Simulation summary

Within r2SCAN meta-GGA, a neutral calcium vacancy in brownmillerite dicalcium aluminate (remark: unsure) is found to have a vacancy-induced change in total magnetic moment of 0.00 μB.
Ga3IrRh2Ti3 [P-62m, No. 189] was studied in r2SCAN meta-GGA, where its g(EF) equals 0.39 per eV per atom.
InCaAsO [P63mc, No. 186] was studied in HSE06 hybrid DFT, where its electron band mass equals 0.17 m_0.
Within DFT (PBEsol), Pd3Hg2 [C2/m, No. 12] (remark: without LO-TO splitting) is found to have a highest-frequency Γ mode without LO–TO splitting of 174 cm-1.
A fluorine antisite on the sulfur site in RhSF [P3m1, No. 156] (in the growth limit that most favours this defect) was studied in r²SCAN+rVV10 with HSE06 band edges, where its E_form (EF at midgap) equals 1.59 eV.
Ca3SiO [Imma, No. 74] (under uniaxial strain of -2.4% in the [010] direction) was studied in r²SCAN+D4, where its atomic volume equals 20 Å^3/atom. Experiment gives unstrained Ca3SiO (Pnma) a volume of 20.98 Å³/atom (diffraction).
Within r2SCAN meta-GGA, InMg4Sr2Ge3 [P-4m2, No. 115] is found to have an interband imaginary permittivity ε″ at 0.5 eV of 10, an interband imaginary permittivity ε″ at 0.75 eV of 11, an interband imaginary permittivity ε″ at 1 eV of 10, an interband imaginary permittivity ε″ at 1.25 eV of 12, an interband imaginary permittivity ε″ at 1.5 eV of 11 and an interband imaginary permittivity ε″ at 2 eV of 12.
Within r²SCAN+rVV10, cuprostibite (dicopper antimonide) is found to have a formation energy of 0.0 eV/atom. When it is measured, the formation enthalpy is -2.75 kcal/mol.
Within GW (G0W0 from HSE06), SrTi3O7 [P21/m] (-1% uniaxial strain along [100]) is found to have a theoretical bandgap energy of 4.7 eV.
Within r2SCAN meta-GGA, bismuth tetratitanate [C2/m, No. 12] is found to have an effective mass of holes in the b direction of 0.92 m_0 and a mh* (∥ c) of 2.0 m_0.
Bi2InTi8 [C2/m, No. 12] was studied in r2SCAN meta-GGA, where its shear modulus of elasticity equals 47.3 GPa, its Young's modulus of elasticity equals 122 GPa, its Poisson ratio (ν) equals 0.29, its density equals 7.26 g cm⁻³, its hydrostatic bulk modulus equals 98.1 GPa and its universal elastic anisotropy index equals 1.6.
Sr(OH)Cl [P63mc] was studied in r2SCAN meta-GGA (remark: without LO-TO splitting), where its highest-frequency Γ mode without LO–TO splitting equals 3768 cm-1.
Within r²SCAN+rVV10, Mo2GaC(0001) [P63/mmc] deposited on CaMoO4(101) [I41/a] (remark: this method failed a lab check: work of separation) is found to have a W_sep of 1.34 J m⁻².
amorphous Al63Sc23Si14 oxynitride with 50% N was studied in r²SCAN+rVV10 (remark: a learned potential made the glass; this method failed its lab check; its conductivities tend to be low), where its κAF at room temperature equals 1.33 W m⁻¹ K⁻¹ and its Dth at room temperature equals 0.569 mm²/s.
Within r²SCAN+rVV10, Cu6Pd12Sb [R-3, No. 148] is found to have a net magnetization of 0.0 μ_B/atom.
Within HSE06 with spin–orbit coupling, n-type carriers in In4CdP4S [R3m, No. 160] is found to have a max. power factor/τ (T = 300 K) of 1.2 ×10¹⁰ W/(m K² s), a max. power factor/τ (T = 600 K) of 3.4 ×10¹⁰ W/(m K² s) and a max. power factor/τ (T = 900 K) of 6.0 ×10¹⁰ W/(m K² s).
TiPo [P63/mmc] was studied in r2SCAN meta-GGA, where its Vzz(Ti) equals -1.72 ×10²¹ V/m², its η of the EFG at Ti equals 0.35, its Ti quadrupolar coupling constant CQ (absolute value) equals 10.3 MHz, its highest zero-field quadrupole resonance frequency of the Ti nuclei equals 2.18 MHz, its Vzz(Po) equals 2.87 ×10²¹ V/m² and its η of the EFG at Po equals 0.41.
A sheet of HfS2Br2 [C2/m] (1 layer) was studied in HSE06+D3, where its cleavage energy Ecl equals 0.2 J m⁻².
A (001)-oriented surface of Ir2Mo [I41/amd, No. 141] (film thickness 17.3 Å) was studied in r²SCAN+SOC (remark: doubtful: it includes the strain energy of another functional's geometry), where its surface energy per unit area equals 3.4 J m⁻².
In2Ga4AlP7 [Imm2] (+2% uniaxial strain along [100]) was studied in r2SCAN meta-GGA, where its theoretical bandgap energy equals 1.4 eV.
Within r2SCAN meta-GGA, NiMgP [F-43m, No. 216] is found to have a shear modulus of elasticity of 41.2 GPa and a Young's modulus of elasticity of 111 GPa.
nine-layer rhombohedral barium ruthenate was studied in HSE06 hybrid DFT, where its spin contribution to the Ru magnetic moment equals 1.03 μB.
CsNaNpF6 [P-31c] was studied in r²SCAN+U, where its energy above hull (E_hull) equals 47 meV/atom and its density equals 4.18 g cm⁻³.
Sr2LaSnO [P4/mmm] was studied in PBEsol+U, where its average DOS within approximately ±0.2 eV of the Fermi level equals 0.484 states/eV per atom.
Within r²SCAN+rVV10, In2MgBa2P4 [C2/m, No. 12] is found to have an elastic constant C46 of 8.1 GPa.
A (102)-oriented surface of ThCr2Si2-type Co2LaSi2 [I4/mmm, No. 139] was studied in r2SCAN meta-GGA, where its work function Φ equals 4.0 eV.
Within r2SCAN meta-GGA, Cu4ZnGe [Cmcm] is found to have an interband imaginary permittivity ε″ at 3 eV of 7.2 and an interband imaginary permittivity ε″ at 5 eV of 6.6.
Within r²SCAN+U, KMnF3 [Pnma] is found to have an AFM–PM transition temperature TN of 79 K, a MFA critical temperature Tc of 112 K, a Curie–Weiss temperature of -120 K, a magnon band width of 12 meV and a maximum spin wave speed c_max of 4.3 km/s. Measurements on KMnF3 (Pnma) find a Néel temperature of 88 K. Measurements on KMnF3 (Pm-3m) find a Curie-Weiss temperature of -158 K.
Al2TiGe [I4/mmm, No. 139] was studied in r2SCAN meta-GGA, where its Al quadrupolar coupling constant CQ (absolute value) equals 1.96 MHz, its highest zero-field quadrupole resonance frequency of the Al nuclei equals 0.589 MHz, its Vzz(Ge) equals 16.0 ×10²¹ V/m², its η of the EFG at Ge equals 0.00, its Ge quadrupolar coupling constant CQ (absolute value) equals 75.8 MHz and its highest zero-field quadrupole resonance frequency of the Ge nuclei equals 12.6 MHz.
TiKS2 [R3m, No. 160] was studied in r2SCAN meta-GGA, where its intensity reflection coefficient at 450 nm equals 23 %, its intensity reflection coefficient at 550 nm equals 19 %, its intensity reflection coefficient at 633 nm equals 17 % and its intensity reflection coefficient at 650 nm equals 16 %.
RuNiSrGe2 [I-4m2, No. 119] (-3% biaxial strain parallel to (001)) was studied in MACE-MPA-0 (machine-learned potential), where its frequency of the lowest Γ-point optical mode (negative values denote imaginary frequencies) equals 110.3 cm-1.
Within r2SCAN meta-GGA, Zn9Y3Si2 [Immm, No. 71] is found to have a formation energy of -0.4 eV/atom.